Calculated properties

| compound | space group | system | theory | remark | result | expt. |
|---|---|---|---|---|---|---|
| Ag2Sn3Se6 | C2/m | - | DFT-r2SCAN | - | perceptual lightness L* 68; CIE a* 0.00; b* value 6; chroma C* 6 | - |
| amorphous Si51Y25La18Zr6 oxide | - | - | r²SCAN+rVV10 | a learned potential made the glass | Cahill minimum lattice thermal conductivity at 300 K 0.94 W/(m·K); Cahill–Pohl κ_min in the high-temperature limit 1.1 W/(m·K); speed of sound (longitudinal) 5.26 km/s; S-wave velocity 2.83 km/s | - |
| Pd2BaP2 | P4/mmm | - | DFT-r2SCAN | - | 1D u_rms(Ba) at 298 K 0.103 Å; 1D u_rms(Pd) at 298 K 0.108 Å; 1D u_rms(P) at 298 K 0.093 Å | - |
| LaCO3F | P-62m | - | DFT-HSE06 | - | ε∞ 2.95; RI 1.72; optical birefringence 0.113; sub-gap reflectivity R 0.070; optical polarizability 7.03 Å³ per formula unit | - |
| Y2Ru2Sn2C | C2/m | - | DFT-r2SCAN | - | intraband plasma frequency 3.32 eV; √⟨v_F²⟩ 4.04 ×10⁵ m/s; figure of merit ρ0λ 19.4 ×10⁻¹⁶ Ω m²; lowest plasma frequency ωp 2.35 eV; maximum plasma frequency 4.19 eV; ρλ product along the best axis 13.0 ×10⁻¹⁶ Ω m² | - |
| Cu4Bi2S5 | R-3m | - | PBEsol+DMFT at 600 K with a fixed double counting | - | share of the density of states projected onto magnetic ions at the poorer gap edge in dynamical mean-field theory (0 if there is no gap or a wide band sets it) 0.00 % | - |
| Hf2TcRu | Fm-3m | - | DFT-r2SCAN | - | real part of the relative permittivity at 633 nm 18; optical dielectric constant (imaginary part, 633 nm) 16 | - |
| majindeite (Mo3Mg2O8) | - | at T = 600 K | r²SCAN+U | - | phonon frequency below which 50% of the heat is carried 84 cm⁻¹; phonon frequency below which 90% of the heat is carried 159 cm⁻¹ | - |
| La2MgCBi | P4/mmm | - | r²SCAN+rVV10 | - | DOS(EF) 0.37 per eV per atom | - |
| WRuRhIr | Pmmm | - | DFT-r2SCAN | - | DOS(EF) 0.40 per eV per atom | - |
| amorphous Nb2O5 | - | Si dopant on a Nb site | DFT-HSE06 | this method failed its lab check; a learned potential made the glass; the carrier often lies away from the defect | std. dev. of the -1/-2 charge transition level (above VBM, over sites) 0.09 eV; std. dev. of the -2/-3 charge transition level (above VBM, over sites) 0.06 eV; std. dev. of the -1/-3 charge transition level (above VBM, over sites) 0.06 eV | - |
| C10H14B2CdCl4N2O4 | P-1 | n-type conduction | HSE06 with spin–orbit coupling | - | peak τ-scaled power factor σS²/τ at 300 K 3.2 ×10¹⁰ W/(m K² s); peak τ-scaled power factor σS²/τ at 600 K 3.9 ×10¹⁰ W/(m K² s); peak τ-scaled power factor σS²/τ at 900 K 3.4 ×10¹⁰ W/(m K² s) | - |
| Au5Ca6Ge | Cmmm | - | DFT-r2SCAN | - | average volume of calcium atoms by Bader partitioning 13.8 Å^3; average volume of gold atoms by Bader partitioning 33.2 Å^3; average volume of germanium atoms by Bader partitioning 33.8 Å^3 | - |
| HfS3 (010) surface | Cmcm | 2 S termination above Hf, from the bulk band edges | DFT-HSE06 | - | valence band maximum below the vacuum level 6.4 eV | - |
| CrCaLi2O4 | I-42m | - | r²SCAN+U shifted to the HSE06 gap | - | no(589 nm) 1.93; real part of the refractive index for E ∥ c at 589 nm 1.92 | - |
| MoPr2B2O9 | P-1 | - | DFT-r2SCAN | - | occupation n_2p per O atom 4.8; normalized first moment of the occupied O 2p projected density of states about the VBM -2.48 eV | - |
| U2VS6 | P21/c | - | DFT-HSE06 | - | theoretical direct gap Eg^dir 0.51 eV | - |
| In8Pd4Sr | I4/mmm | - | DFT-r2SCAN | - | average volume of strontium atoms by Bader partitioning 19.2 Å^3; average volume of palladium atoms by Bader partitioning 20.3 Å^3; average volume of indium atoms by Bader partitioning 21.3 Å^3 | - |
| USbAs | P4/nmm | - | DFT-r2SCAN | - | shear modulus G 48.8 GPa; tensile modulus 121 GPa; Poisson ratio (ν) 0.24; density 9.68 g/cm³; bulk modulus 75.9 GPa; AU 0.39 | density 9.9 g/cm³ (Cu2Sb type, X-ray density, X-ray diffraction) |
| Si2N2O | Cmc21 | -1.6% biaxial strain in the (100) plane | r²SCAN+D3(BJ)-ATM | - | strain-induced change in total energy 5.378 meV atom⁻¹; mean in-plane normal stress in the tension-positive convention -4.586 GPa | - |
| Cu2YNdO4 | P-3m1 | - | DFT-r2SCAN | - | CBM effective mass 0.77 mₑ | - |
| VTi2Ba3O8 | P-3m1 | - | r²SCAN+U | - | valence-band hole effective mass within the ab plane 5.8 mₑ | - |
| ScYCs2Se4 | P-3m1 | in the unit cell of Cs2YScS4 | DFT-r2SCAN | - | theoretical bandgap energy 1.8 eV | - |
| Li3TaO4 | P2/c | - | DFT-r2SCAN | - | 1D u_rms(Li) at 0 K 0.088 Å; 1D u_rms(Ta) at 0 K 0.028 Å; 1D u_rms(O) at 0 K 0.054 Å | - |
| AlCaSiN3 | P2_1 | - | DFT-r2SCAN | - | volume per atom 12 Å³ per atom | - |
| K2LiInAs2 | Cmce | - | r²SCAN+rVV10 | - | mean Bader charge on potassium atoms 0.75 e; mean Bader charge on lithium atoms 0.87 e; mean Bader charge on indium atoms 0.60 e; mean Bader charge on arsenic atoms -1.48 e | - |
| CoSbS | Pca2_1 | - | DFT-HSE06 | - | theoretical direct gap Eg^dir 1.52 eV; theoretical band gap with SOC 1.27 eV; theoretical direct gap Eg,dir with spin-orbit coupling included 1.43 eV | CoSbS (Pbca): band gap 0.69 eV (thermal gap from high-temperature resistivity, Arrhenius fit of resistivity), optical gap 0.62 eV (roughly, below 200 K, by extrapolating the optical absorption edge, on a single crystal) |
| Al2Zn3Ag2 | C2/m | - | DFT-r2SCAN | - | C44 8.1 GPa; C55 39.4 GPa; C66 38.3 GPa; C15 -16.6 GPa; C25 5.2 GPa; C35 -14.7 GPa | - |
| FeV2O10P2 | P2_1/c | - | r²SCAN+U | - | conduction-band density-of-states effective mass 12 mₑ; Nc at 300 K 1e+21 cm⁻³; E(next same-spin CB) − E(lowest CB) 0.00 eV; hole DOS mass mdh 15 mₑ; 300 K effective density of valence-band states NV 1.5e+21 cm⁻³; splitting between the top valence band and the next same-spin band 0.00 eV | - |
| TaBa2S4 | I4/mmm | - | r²SCAN+rVV10 | - | intraband plasma frequency 2.61 eV; √⟨v_F²⟩ 5.05 ×10⁵ m/s; figure of merit ρ0λ 40.6 ×10⁻¹⁶ Ω m²; lowest plasma frequency ωp 0.29 eV; maximum plasma frequency 3.19 eV; ρλ product along the best axis 27.2 ×10⁻¹⁶ Ω m² | - |
| TiBa4As4 | P4_2/nmc | - | r²SCAN+rVV10 | - | convex hull distance ΔE_hull 23 meV atom⁻¹; E_coh per atom 4.23 eV atom⁻¹; density 4.89 g/cm³ | - |
| InZr4Sc | Cmmm | - | PET-OMat-S (machine-learned potential) | - | bulk modulus 72 GPa | - |